Computed values

Calculations on a random substitutional alloy of (Lu0.75Sc0.25)2Si2O7 [C2/m] with HSE yield a theoretical electronic band gap of 6.59 eV. With HSEsol+SOC, we obtain for gold indium antimonide (AuInSb) [P3m1] a theoretical electronic band gap of 0.00 eV. Calculations on CaLa2Cu intermetallic [P4mm] with HSE yield a theoretical electronic band gap of 0.00 eV. Calculations on GaCuIBr3 [P1] with HSE yield a theoretical electronic band gap of 3.25 eV. Calculations on niobium tin telluride (Nb2SnTe6) [C2/m] with rVV10 yield a theoretical electronic band gap of 0.00 eV. With HSE06+D3, we obtain for barium magnesium cadmium arsenide (Ba2Mg3CdAs4) [C222] a theoretical electronic band gap of 0.91 eV. Calculations on Zn2BeO3 [Imm2] with HSE yield a theoretical electronic band gap of 3.59 eV. With revM06, we obtain for magnesium beryllium zinc sulfide (MgBeZn4S6) [P3m1] a theoretical electronic band gap of 5.29 eV. With HSE, we obtain for copper cobalt oxide (Cu2Co3O8) [P-1] a theoretical electronic band gap of 0.78 eV. With DSH, we obtain for ordered ZnS0.8Te0.2 [I-4m2] a theoretical electronic band gap of 2.38 eV. With r²SCAN, we obtain for nickel aluminum germanide (Ni8AlGe2) [C2/m] a theoretical electronic band gap of 0.00 eV. With r²SCAN+U+rVV10, we obtain for potassium thallium manganese bromide (K3Tl3MnBr8) [R-3m] a theoretical electronic band gap of 3.81 eV. With PBEsol+DMFT, we obtain for Fe2Ba2OS2F2 [I4/mmm] a theoretical electronic band gap of 2.19 eV. With r²SCAN+rVV10, we obtain for AlGa2NP2 [I-4m2] (+3% uniaxial deformation along [001], cell otherwise fixed) a theoretical electronic band gap of 0.80 eV. Calculations on CuSrSeF [P4/nmm] with r²SCAN yield a theoretical electronic band gap of 1.75 eV. Experimentally, CuSrSeF (P4/nmm) has a band gap of 2.8 eV (film, UV-vis-NIR optical transmission). Calculations on HfNi2Ga intermetallic [Fm-3m] (using the TiNi2Ga cell parameters) with TPSS yield a theoretical electronic band gap of 0.00 eV. Calculations on MoNi6Al [P4/mmm] with HISS yield a theoretical electronic band gap of 0.00 eV. Calculations on YSc5Se6 [C2/m] with HSE yield a theoretical electronic band gap of 0.00 eV. Calculations on Co3CuAl4 intermetallic [P3m1] with PBEsol+DMFT yield a theoretical electronic band gap of 0.00 eV. With HSE, we obtain for the (0001) surface of Zn4Al3 intermetallic [P6_3/m] (6.9 Å slab) a theoretical electronic band gap of 0.00 eV. With GW (G0W0@HSE06), we obtain for Ag2HgSiTe4 [I-42m] a theoretical electronic band gap of 0.88 eV. Calculations on CoWN2 [Cmcm] with HSE yield a theoretical electronic band gap of 0.60 eV. With r²SCAN, we obtain for ScHfZnGa intermetallic [F-43m] a theoretical electronic band gap of 0.00 eV. With HSE, we obtain for SrAg2GeF8 [P2/m] a theoretical electronic band gap of 3.70 eV. With r²SCAN, we obtain for sodium copper manganese selenide (NaCuMnSe2) [P3m1] a theoretical electronic band gap of 1.12 eV. With HSE, we obtain for SrInBi intermetallic [Pnma] a theoretical electronic band gap of 0.00 eV. Calculations on CdAl2O4 (cadmium aluminum oxide) [P2_1/m] (-1% isotropic strain within the (001) plane) with GGA-PBEsol yield a theoretical electronic band gap of 2.50 eV. With HSE, we obtain for MnRb2Cl4F2 [I4/mmm] a theoretical electronic band gap of 2.19 eV. With HSE, we obtain for cadmium chromium vanadium oxide (CdCr2VO6) [R3] (remark: doubtful: the run may have ended in a false, metastable or unconverged electronic or spin state) a theoretical electronic band gap of 0.00 eV. With HSE, we obtain for KSbO3 [R-3] a theoretical electronic band gap of 4.37 eV. Calculations on Be3Mn4Si3O12Te [P-43n] with r²SCAN+U yield a theoretical electronic band gap of 3.73 eV. With HSE, we obtain for Pu2Ba3O5S2 [I4/mmm] a theoretical electronic band gap of 3.10 eV.